compound & symmetry & case & observed & functional & result \\
\hline
Nb2Ni11Ga7 & P-3m1 & - & - & r2SCAN & formation energy -0.35 eV/atom \\
rhombohedral TlBO₃ & R3̄c & temperature: 300 & - & Boltzmann equation in PET-MAD (on a structure that the potential relaxed and DFT didn't) & mean lattice thermal conductivity at 300 K by the Boltzmann equation in a learned potential 6.30 W/(m K); lattice thermal conductivity in its best direction at 300 K by the Boltzmann equation in a learned potential 6.90 W/(m K); lattice thermal conductivity in its worst direction at 300 K by the Boltzmann equation in a learned potential 6.00 W/(m K); ratio of the best direction's lattice thermal conductivity to the worst's at 300 K by the Boltzmann equation in a learned potential 1.14; mean lattice thermal conductivity with one isotope of each element at 300 K by the Boltzmann equation in a learned potential 6.40 W/(m K); mean width of the phonons, as a share of their frequency, at 300 K by the Boltzmann equation in a learned potential 2.0 % \\
orthorhombic U₂BeSi & Pmn2₁ & - & - & r2SCAN & density 11.90 g/cm³; cohesive energy 5.02 eV/atom; states at Fermi level 0.87 per eV per atom \\
orthorhombic PdGeS & Pca2₁ & - & - & HSE06 & calculated least direct gap 0.98 eV \\
Na2HgSnS4 & P-1 & - & - & r2SCAN & density 4.65 g/cm³; energy above competing phases 62 meV/atom; cohesive energy 2.98 eV/atom \\
cubic ZrIr₃ & Pm3̄m & in the TiIr₃ lattice & - & PBEsol & mean distance to the nearest neighbour 2.711 Å; mean distance from the Zr site to its 12 nearest neighbours 2.711 Å \\
Mg4CBr4 & I4/mmm & at 6 GPa & - & HSE06@PBE & calculated smallest direct gap 2.143 eV \\
full-Heusler Ru₂VGe & - & - & - & PBE & density 9.89 g/cm³; energy above competing phases -81 meV/atom; cohesive energy 6.00 eV/atom; states at Fermi level 0.71 per eV per atom \\
gamma-P₃N₅ & - & - & P3N5 (phase not stated): formation enthalpy -70.4 kcal/mol, or -0.382 eV/atom (from red P) & r2SCAN & formation energy -0.33 eV/atom \\
Ti & Fm-3m & - & Ti (P63/mmc): resistivity 40 μΩ cm (273 K) & r2SCAN & resistivity at 300 K 39.8 μΩ cm \\
trigonal Zr₃Te₄ & P3̄m1 & - & - & r²SCAN+D4 & density 6.94 g/cm³; energy above competing phases 95 meV/atom; states at Fermi level 0.66 per eV per atom \\
tetragonal CsGaO₂ & I4̄2d & - & - & r²SCAN+rVV10 & formation energy -2.05 eV/atom \\
monoclinic Li₂CrV₃O₈ & C2/m & - & - & r²SCAN+U & magnetic moment 0.07 μB/atom \\
tetragonal Ti₆CuZn₂ & I4/mmm & - & - & r2SCAN & volume 15.8 Å³/atom \\
RbTlCl2 & P4/mmm & - & - & r²SCAN+rVV10 & density 5.29 g/cm³; energy above competing phases 4 meV/atom; cohesive energy 3.20 eV/atom \\
orthorhombic YVB₄ & Cmmm & - & - & derived from the RPA on formation and cohesion (on PBEsol's orbitals) & heat of formation per weight by the RPA 2.389 kJ/g \\
cubic ScHfNi₂ & Fm3̄m & - & - & r2SCAN & shear modulus 51 GPa; Young's modulus 135 GPa \\
rhombohedral Ba₂N & R3̄m & - & - & PBEsol & density of states within about 0.2 eV of the Fermi level 0.668 states/eV per atom; mean Fermi velocity 2.780 10⁵ m/s; Drude plasma energy (mean over directions) 2.247 eV; Drude plasma energy (in the basal plane) 2.643 eV; Drude plasma energy (along c) 1.085 eV; resistivity times mean free path, ρλ (mean over directions) 28.86 10⁻¹⁶ Ω m² \\
monoclinic Hg₃TeI & C2/m & - & - & vdW-DF-cx & calculated band gap 0.63 eV \\
orthorhombic Nb₂Ni₃S₈ & Pbam & - & - & r2SCAN & density 4.17 g/cm³; energy above competing phases -30 meV/atom; cohesive energy 4.74 eV/atom \\
kesterite Cu₂ZnGeS₄ & - & temperature: 300 & - & r2SCAN & lattice thermal conductivity in its best direction at 300 K by the Boltzmann equation in r2SCAN 8.58 W/(m K); mean lattice thermal conductivity with one isotope of each element at 300 K by the Boltzmann equation in r2SCAN 8.64 W/(m K); share of the heat-carrying phonons' scattering that is by four-phonon collisions at 300 K by the Boltzmann equation in r2SCAN 12 %; free path beyond which half of the heat is carried at 300 K by the Boltzmann equation in r2SCAN 160.1 nm \\
hexagonal RbNaGa₂As₂ & P6̄m2 & - & - & r2SCAN & magnetic moment 0.00 μB/atom \\
hexagonal SiC & P6̄m2 & - & SiC (R3m): volume 10.35 Å³/atom (diffraction) & PBEsol & volume 10.9 Å³/atom \\
rock-salt NiH & - & - & - & r2SCAN & density of states within about 0.4 eV of the Fermi level 0.454 states/eV per atom \\